InGaAlAs3 (space group P3m1) by PBEsol+D3(BJ) (remark: doubtful: it includes the strain energy of another functional's geometry) → E_form -0.2 eV atom⁻¹
vacancy-ordered double perovskite Cs2ZrCl6 by GGA-PBEsol → lowest optical phonon frequency at Γ (imaginary shown as negative) 46.50 cm-1
ScNi2Al (space group Fm-3m) by GGA-PBEsol (remark: without LO-TO splitting) → maximum zone-center phonon frequency (no LO-TO splitting) 312 cm-1
LaRu2Si2 (space group Fmmm) by GGA-PBEsol → average DOS within approximately ±0.4 eV of the Fermi level 0.488 states/eV per atom, Voigt–Reuss–Hill shear modulus 78.68 GPa, Hill-averaged Young's modulus 198.4 GPa, VRH Poisson's ratio 0.261, polycrystalline longitudinal sound velocity 5.655 km s⁻¹, shear sound speed (polycrystalline) 3.217 km s⁻¹
GaSb (gallium antimonide), +3% uniaxial strain along [001] by PW91 → volume per atom 30 A^3/atom
NiTa3S6 (nickel tantalum sulfide) (space group Cm, #8), double counting: fixed, kelvin: 600 by PBEsol+DMFT at 600 K with a fixed double counting, paramagnetic → paramagnetic DMFT band gap 0.0 eV, effective mass enhancement from dynamical mean-field theory 1.7, Sommerfeld constant per formula unit calculated within DMFT 33.5 mJ/(mol K²), largest dynamically screened local magnetic moment along a single axis in the paramagnetic phase (DMFT) 0.8 μ_B, largest unscreened (instantaneous) local moment along one axis within DMFT 1.10 μ_B; vs measured: NiTa3S6 (P6322): band gap 0 eV (metallic, no gap)
F6 He1 K2 Si1 (space group Fm-3m, #225) by r²SCAN+rVV10, from the elastic constants → polycrystalline longitudinal sound velocity 4.10 km s⁻¹, polycrystalline transverse sound velocity 2.18 km s⁻¹, Θ_D (elastic) 301 K
MgWF6 (magnesium tungsten fluoride) (space group R-3, #148) by r²SCAN+U → calculated minimum direct band gap 2.42 eV
SbClF2 (space group Cm) by the Bethe-Salpeter equation (on r²SCAN's bands) → lowest singlet exciton binding energy from the Bethe–Salpeter equation 1.536 eV, first bright exciton energy above S_1 62 meV, total oscillator strength of the first bright excitonic transition 1.65 per nm³, lowest bright exciton oscillator strength for optimally polarised light 5.0 per nm³, ΔE_ST 1116.6 meV
Ba3Lu4O9 (barium lutetium oxide) (space group R3, #146) by DD-r²SCANH with spin-orbit coupling → difference between the lowest direct and fundamental band gaps (E_dir − E_g) in DD-r2SCANH 0.00 eV
Mg-Hg-Cd compound MgHgCd (space group P4mm, #99) by r²SCAN, from the Fermi surface → average plasma frequency 8.26 eV
TaNb2C3 (tantalum niobium carbide) (space group P-3m1, #164) by PET-MAD-S 1.6 (machine-learned potential) → lowest optical phonon frequency at Γ (imaginary shown as negative) 87.81 cm-1
VRuP (space group F-43m) by r²SCAN → ρ 6.88 g/cm³, cohesive energy 5.41 eV atom⁻¹
KCl (potassium chloride) by GGA-PBE → volume per atom 33 A^3/atom; vs measured: volume 31.15 Å³/atom (diffraction)
K2PtBr4 (potassium platinum bromide) (space group P4/mmm, #123), -1% biaxial strain in the (001) plane by r²SCAN → lattice parameter a 7.333 Å, c 4.362 Å, ρ 4.198 g/cm³, average nearest-neighbor distance 2.720 Å, shortest K–neighbor distance in the first coordination shell 3.391 Å, longest K–X distance (X = first-shell neighbor) 3.391 Å; vs measured: unstrained K2PtBr4 (P4/mmm): a = 7.35, c = 4.326 Å (cell quoted from ICSD 6063)
LiCoSi4 (lithium cobalt silicide) (space group I4/mcm, #140) by r²SCAN → ρ 3.91 g/cm³, energy above the convex hull of competing phases 152 meV per atom, cohesive energy 4.28 eV atom⁻¹, total density of states (TDOS) at E_F 0.11 per eV per atom